By experiment, one obtains for C5H13O3N3 (P-1, 48 atoms per cell, 120 K, diffraction) a unit cell volume of 433 Å³.

Measurements on Mg2Zn11 (D8c, Pm-3, Z = 3) yield a unit cell volume of 626 Å³.

Measurements on Ag2AsS2 (Pc, 40 atoms per cell, diffraction) yield a unit cell volume of 842 Å³.

Measurements on K2CaH2S2O9 (P21/m, Z = 2, diffraction) yield a unit cell volume of 424 Å³.